Simulation summary

Formula	Space group	Case	experiment	Theory	Net magnetic moment [μB/atom]
chromium difluoride	P2_1/c	-	-	AM05	1.33
C10H8CuN2O6PV	P-1	-	-	r²SCAN+rVV10	0.00
UPS	P4/nmm	-	saturation moment per atom = 0.3467 μB (5 K, spontaneous moment from easy-axis magnetisation)	BEEF-vdW	0.81
thallium hexachlorostannate	Fm-3m	-	-	r2SCAN	0.00
Y3MnNi8	R3m	-	-	r2SCAN	0.45
Ba2FeV2O9	P2_1/m	-	-	r²SCAN+U	0.29
BaGdAuTe3	Cmcm	-	-	r²SCAN+rVV10	0.00
Mn(H2SO4)2(HSO4)2	P21/c	-	-	r²SCAN+U+rVV10	0.19
L12 Mn3Sb (111)	Pm-3m	t_film = 6.5 Å	-	rev-vdW-DF2	2.26
HgUCl4	C2/c	-	-	r²SCAN+rVV10	0.33
MnPd2Cu5	Pbam	-	-	r2SCAN	0.00
Cs4OI2	I4/mmm	-	-	r2SCAN	0.00